| Crystal | Space group | Case | Method | Remark | Result | measured |
|---|---|---|---|---|---|---|
| AlBNAs | R3m, #160 | - | DFT (LDA) | - | K<sub>0</sub> 159 GPa | - |
| CaAl2Si2-type BaMg<sub>2</sub>As<sub>2</sub> | - | - | PET-OMAD-S (machine-learned potential) | - | C44 38.13 GPa; Poisson's ratio (Hill) 0.218; polycrystalline longitudinal elastic wave velocity v<sub>l</sub> 4.627 km s⁻¹; shear sound speed (polycrystalline) 2.778 km s⁻¹; elastic-constant Debye temperature T<sub>D</sub> 306.9 K | - |
| fresnoite-type Ba<sub>2</sub>TiGe<sub>2</sub>O<sub>8</sub> | P4bm, #100 | - | r2SCAN+rVV10 | - | magnetic moment 0.00 μ_B/atom | - |
| WPo<sub>3</sub>O<sub>9</sub> | P6<sub>3</sub>, #173 | - | an optimally tuned hybrid (PBE-based) | - | optimally tuned α<sub>SR</sub> 19.1 %; spread Ω of the Wannier function used in the optimal tuning 0.96 Å² | - |
| KSnSb | P6<sub>3</sub>mc, #186 | - | DFT-r2SCAN | - | calculated E<sub>g</sub> 0.57 eV | optical gap 0.54 eV (from a Tauc plot for an indirect gap, at an unstated temperature, by diffuse reflectance) |
| LaRh<sub>2</sub>As<sub>2</sub> | P4/nmm, #129 | - | DFT-r2SCAN | - | ρ 8.81 g/cc; decomposition energy ΔE<sub>d</sub> (compound minus competing phases) -16 meV/atom; cohesive energy of the solid 5.18 eV/atom; DOS(E<sub>F</sub>) 0.52 per eV per atom | - |
| tetragonal YC<sub>2</sub> | I4/mmm, #139 | - | DFT-PBE | - | ρ 4.48 g/cc; decomposition energy ΔE<sub>d</sub> (compound minus competing phases) 63 meV/atom; cohesive energy of the solid 6.85 eV/atom; DOS(E<sub>F</sub>) 0.26 per eV per atom | density 4.53 g/cm³ (tetragonal, theoretical), cohesive energy 6.81 eV per atom (tetragonal, atomization energy from thermochemical data at 298 K) |
| ordered In<sub>0.5</sub>Al<sub>1.5</sub>O<sub>3</sub> | R3, #146 | Sn at the In position, 1 of 4 replaced | DFT (LDA) | doubtful | M<sub>tot</sub> per cell 0.499 μ_B; maximum site-projected spin moment 0.167 μ_B | - |
| CrCl | I-4m2, #119 | double counting: following, kelvin: 600 | PBEsol+DMFT at 600 K, paramagnetic | - | PM-phase electronic gap within DMFT 1.6 eV; largest long-lived local moment along one axis in paramagnetic DMFT 4.8 μ_B; largest instantaneous local magnetic moment along one axis from DMFT 4.84 μ_B | - |
| Ga<sub>2</sub>AlP<sub>3</sub> | P3m1, #156 | - | DFT-PBE | - | volume 21.2 Å3/atom | - |
| CsNbTe<sub>3</sub> | C222<sub>1</sub>, #20 | - | DFT-r2SCAN | - | ρ 5.43 g/cc; decomposition energy ΔE<sub>d</sub> (compound minus competing phases) 2 meV/atom; cohesive energy of the solid 3.58 eV/atom; DOS(E<sub>F</sub>) 0.26 per eV per atom | - |
| Er<sub>5</sub>Pt<sub>4</sub>(11-20) slab | R-3m, #166 | - | DFT-r2SCAN | - | work function 3.36 eV | - |
| K3Pd4F12 | P4/mmm | - | DFT-HSE06 | - | calculated E<sub>g</sub> 1.12 eV | - |
| TlFe<sub>2</sub>S<sub>2</sub> | I4/mmm, #139 | - | DFT-r2SCAN | - | magnetic moment 1.40 μ_B/atom | - |
| LaNiPt<sub>4</sub> | P-6m2, #187 | - | DFT-r2SCAN | - | ρ 15.17 g/cc; cohesive energy of the solid 5.97 eV/atom; DOS(E<sub>F</sub>) 0.69 per eV per atom | - |
| TiV<sub>2</sub>W | F-43m, #216 | - | DFT-r2SCAN | - | heat of formation 0.01 eV/atom | - |